Within optB88-vdW, rhombohedral TiMo3 (R-3m) ((11-20) in-plane biaxial strain of -3%) is found to have a density of states within about 0.2 eV of the Fermi energy of 0.798 states/eV per atom and a Fermi velocity averaged over the Fermi surface of 5.401 10⁵ m/s. Within r2SCAN+U, Ba3V4O13 (C2/c) is found to have a total magnetic moment per atom of 0.0 μ_B/atom. Within optPBE-vdW, MgCdRh8Zn4Si2 (I4/mmm) is found to have an average volume per atom of 14 Å3/atom. hexagonal BaO (P63/mmc) was studied in r2SCAN+rVV10, where its me* (DOS) equals 0.43 m₀, its CB effective density of states at 300 K equals 7e+18 per cm³, its energy distance from the lowest conduction band to the next equals 2.60 eV, its effective mass of holes equals 1.4 m₀, its hole DOS effective mass equals 3.5 m₀ and its effective density of states in the valence band at 300 K equals 1.7e+20 per cm³. Within r2SCAN+rVV10, monoclinic K2PbPuSe4 (P2/m) is found to have a mean Bader charge on potassium atoms of 0.80 e, a mean Bader charge on lead atoms of 0.96 e, a mean Bader charge on plutonium atoms of 1.83 e and a mean Bader charge on selenium atoms of -1.10 e. Within r2SCAN+U, monoclinic Pu2SiO5 (C2/c) is found to have an occupation n_2p per O atom of 4.9 and an occupied O 2p band centre relative to the VBM of -4.63 eV. trigonal Gd2SnI2 (P-3m1) was studied in r2SCAN+rVV10, where its phonon free energy at 50 K equals 16 meV atom⁻¹, its phonon free energy at 100 K equals 8 meV atom⁻¹, its phonon free energy at 200 K equals -24 meV atom⁻¹, its phonon free energy at 298 K equals -67 meV atom⁻¹, its phonon free energy at 600 K equals -244 meV atom⁻¹ and its phonon free energy at 1000 K equals -539 meV atom⁻¹. Within r2SCAN+rVV10, a-SnZnOx (Sn:Zn = 77:23) (remark: a learned potential made the glass) is found to have a Cahill-Watson-Pohl minimum thermal conductivity at T = 300 K of 0.96 W m-1 K-1, a Cahill minimum lattice thermal conductivity κ_min at high temperature of 1.1 W m-1 K-1, a longitudinal speed of sound of 5.21 km s⁻¹ and a shear sound velocity of 2.68 km s⁻¹. LiMgPdSn-type CrFeCoGe was studied in DFT (LDA), where its density of states within about 0.2 eV of the Fermi energy equals 0.792 states/eV per atom, its Fermi velocity averaged over the Fermi surface equals 1.342 10⁵ m/s, its spin polarisation in the vicinity of the Fermi level equals 97.08 % and its largest local magnetic moment (spin contribution) equals 1.538 μ_B. Within DFT (r2SCAN), trigonal Y2ScZrO5N (P31m) is found to have a total magnetic moment per atom of 0.0 μ_B/atom. Within DFT (r2SCAN), SrCaPt4 (F-43m) is found to have a single-crystal elastic constant C11 of 201 GPa, a single-crystal elastic constant C12 of 108 GPa and a single-crystal elastic constant C44 of 68.3 GPa. Within r2SCAN+rVV10, the (102) surface of Y2Se3 (Fddd) is found to have a surface energy per unit area of 0.7 J/m2. Within DFT (r2SCAN), the (110) surface of NaFeO2 (P213) is found to have a surface ionisation energy of 4.4 eV. stannite Cu2MgSnSe4 was studied in DFT (LDA), where its calculated band gap equals 0.0 eV. KPb2LaCl8 (Pmmm) was studied in r2SCAN shifted to the HSE06 gap + spin-orbit coupling, where its refractive index along the a axis at 589 nm equals 2.01, its index of refraction for b-polarized light (589 nm) equals 2.03 and its real part of the refractive index for E ∥ c at 589 nm equals 2.03. Within hybrid DFT (HSE06), the (100) face of tetragonal BeZn3S4 (I-42m) (d_slab = 7.8 Å) is found to have a surface energy per unit area of 1.4 J/m2. Within DFT (r2SCAN), orthorhombic Sc3P (Pnma) is found to have a phonon free energy at 50 K of 38 meV atom⁻¹, a phonon free energy at 100 K of 35 meV atom⁻¹, a phonon free energy at 200 K of 21 meV atom⁻¹, a phonon free energy at 298 K of -3 meV atom⁻¹, a phonon free energy at 600 K of -120 meV atom⁻¹ and a phonon free energy at 1000 K of -334 meV atom⁻¹. Within DFT (r2SCAN), a dilute Zr solute in orthorhombic FeAl6 (Cmcm) (remark: it replaces Al) is found to have a solution enthalpy at the solid solubility limit of 1.33 eV and a solute relaxation volume of 8.3 Å³ per solute atom. Within r2SCAN+D4, hexagonal DyCuGe (P63mc) is found to have an a-axis lattice constant of 4.207 Å and a lattice parameter c of 7.234 Å. In experiments on it, a = 4.231, c = 7.179 Å (polycrystal, 300 K, powder XRD). tetragonal MgTiN2 (I41/amd) was studied in hybrid DFT (HSE06), where its calculated min. direct gap equals 0.756 eV. rhombohedral RbK2YI6 (R-3) was studied in TPSSh, where its average volume per atom equals 52 Å3/atom. Within AMSET (on r2SCAN's bands), Rb2Ge2S5 (C2/c) is found to have a μn in the cell of 5.3 cm2/V·s and a hole mobility μp in the solar cell of 0.8 cm2/V·s. rhombohedral Zn3InAlSe5S (R3) was studied in MN15-L, where its calculated band gap equals 2.1 eV. The (100) face of monoclinic Zr4N3 (C2/m) (terminated by a half layer of N over 2 Zr) was studied in DFT (r2SCAN), where its electron work function equals 4.8 eV.